Calculated properties

* Cu₅Al₅SiO₁₂ (Pm): r2SCAN+U+rVV10 crystallographic density D_x 4.98 g/cm3, decomposition energy ΔE_d (compound minus competing phases) 53 meV per atom
* Ca₂FeO₄ (Cmce): r2SCAN+U average volume of calcium atoms by Bader partitioning 11.7 Å3, average volume of iron atoms by Bader partitioning 6.5 Å3, average volume of oxygen atoms by Bader partitioning 13.4 Å3
* NbSe₂ (P6₃mc): HSE06 calculated energy gap 0.0 eV; vs lab value: NbSe2 (P63/mmc): band gap = 0 eV (a metal, no gap)
* Ba₂CaUO₆ (P2₁/c): r²SCAN electric field gradient V_zz at Ba -7.06 ×10²¹ V/m², η_Q(Ba) 0.06, size of the Ba NMR quadrupolar coupling C_Q 40.3 MHz, highest NQR transition frequency for Ba 20.2 MHz, electric field gradient V_zz at Ca -0.51 ×10²¹ V/m², η_Q(Ca) 0.69
* monoclinic TaS₃: r2SCAN+rVV10 tantalum phonon band centre 140 cm⁻¹, sulfur phonon band centre 287 cm⁻¹
* Ca₄Cu₃Zn (Pmm2): r²SCAN ω_p 4.3 eV, rms Fermi velocity √⟨v_F²⟩ 0.54 ×10⁶ m/s, Allen–Dynes logarithmically averaged phonon energy 12 meV, root-mean-square phonon energy ħω_2 weighted by electron–phonon coupling 15 meV, Eliashberg function moment 2∫ω α²F(ω) dω 58 meV², phonon energy at 50% of the integrated e-ph coupling strength λ 13 meV
* (101)-oriented Pd₂AgCu₃ surface (P4/mmm), 8.5 Å film: HSE06 (remark: doubtful: it includes the strain energy of another functional's geometry) surface energy γ 1.4 J m-2
* Ag₄HfSe₄ (I4̄2m): HSE06 calculated energy gap 1.9 eV